Simulation summary

When rock-salt BaO is calculated with PBEsol, with HSE06's band energies, the relative contribution of acoustic modes to the resistivity of holes, to the nearest 5% is 5 %, the momentum relaxation time τ<sub>m</sub> for holes is 6 fs, the hole mobility along the highest-mobility axis (full matrix elements) is 11 cm²/(V s), the magnitude of the Seebeck coefficient at a hole concentration of 10¹⁸ cm⁻³ in that model is 590 μV/K, the hole density-of-states effective mass (HSE06 bands) is 3.15 m_e and the p-type weighted mobility μ<sub>p</sub>(m<sub>d</sub>*/m<sub>0</sub>)^(3/2) is 62 cm²/(V s).
We ran r²SCAN on orthorhombic CuLa<sub>2</sub>O<sub>4</sub> (+2% biaxial strain in the (001) plane) and found that its volume is 14 Å3/atom. In experiments on unstrained CuLa2O4 (Cmce), the volume is 13.58 Å³/atom (diffraction).
When Mg3TaPd12 (P4/mmm) is calculated with r²SCAN, the electronic DOS at the Fermi energy is 0.82 per eV per atom.
We ran HSE on C15 Co<sub>2</sub>Nb (+3% uniaxial strain along [111]) and found that its minimum optical phonon frequency ω<sub>min</sub> at the Γ point (imaginary modes negative) is -110.7 1/cm.
When TaNbP (Pnma) is calculated with r²SCAN, the ρλ figure of merit along the worst transport axis is 18.6 ×10⁻¹⁶ Ω m².
When Sr3AgPtO6 (R-3c) is calculated with r²SCAN, the 4d orbital population per Ag atom (occupied states) is 9.7, the centroid of the occupied Ag 4d PDOS (E<sub>F</sub> = 0) is -2.88 eV, the 5d orbital population per Pt atom (occupied states) is 7.5, the centroid of the occupied Pt 5d PDOS (E<sub>F</sub> = 0) is -4.33 eV, the 2p orbital population per O atom (occupied states) is 5.1 and the centroid of the occupied O 2p PDOS (E<sub>F</sub> = 0) is -2.79 eV.
We ran r²SCAN on the (21-30) surface of Ti3Mn2Si3 (P63/mcm) and found that its workfunction is 4.2 eV.
We ran r²SCAN on LaNb2Ru2 (I4/mmm) and found that its unscreened free-carrier plasma energy ħω_p is 3.86 eV, its minimum Drude plasma frequency over polarization directions is 3.25 eV, its energy of the lowest plasmon mode is 13.07 eV, its total solar absorptance of an opaque surface is 44 %, its daylight transmittance of a 10 nm film is 20 % and its hyperbolic bandwidth is 0.00 eV.